Simulation summary

Within r²SCAN+rVV10, tetragonal ZrO₂ is found to have a bulk elastic modulus of 196 GPa. When ZrO2 (phase not stated) is measured, the bulk modulus is 212 GPa.

Cs₂HfI₆ in Fm3̄m was studied in PBEsol, where its bulk elastic modulus equals 11 GPa.

Within PET-OMAD-S (machine-learned potential), NaYS₂ in R3̄m (under an applied pressure of 0.5 GPa) is found to have a bulk elastic modulus of 53 GPa.

rock-salt ScN in Fm-3m was studied in PBEsol, where its bulk elastic modulus equals 214 GPa. Measurements on it find a bulk modulus of 221 GPa (powder, synchrotron XRD in a diamond anvil cell to 53.9 GPa).

Within r2SCAN, CaBeGe in P4/nmm is found to have a bulk elastic modulus of 61 GPa.

Sc₂Cr₄Al₃C₃ in C2/m was studied in r2SCAN, where its bulk elastic modulus equals 141 GPa.

Within PBEsol, rock-salt MgS in Fm3̄m is found to have a bulk elastic modulus of 78 GPa. In the lab, it shows a bulk modulus of 78.9 GPa.

PtCu₃ in Pm3̄m (under an applied pressure of 3 GPa) was studied in PET-OMAD-S (machine-learned potential), where its bulk elastic modulus equals 192 GPa.